Experiment gives BeSe (F-43m) at ambient pressure an electronic permittivity of 6.1.
Task: estimate the r2SCAN+D4 result for zinc-blende BeSe (space group F-43m) (at 5 GPa).
Answer: mean clamped-ion dielectric constant 5.657, n_avg (long-wavelength limit, mean over directions) 2.378 and signed birefringence (nε − nω) 0.000

Q: What does DFT-PBEsol give for B₄PAs₂Sb (space group Pmm2, No. 25) (remark: doubtful)?
A: The mean clamped-ion dielectric constant is 10.41, the direction-averaged lattice contribution to the thermal conductivity at 300 K is 207.7 W/m-K, the average lattice thermal conductivity of the isotopically pure crystal at 300 K is 240.8 W/m-K and the n_avg (long-wavelength limit, mean over directions) is 3.226.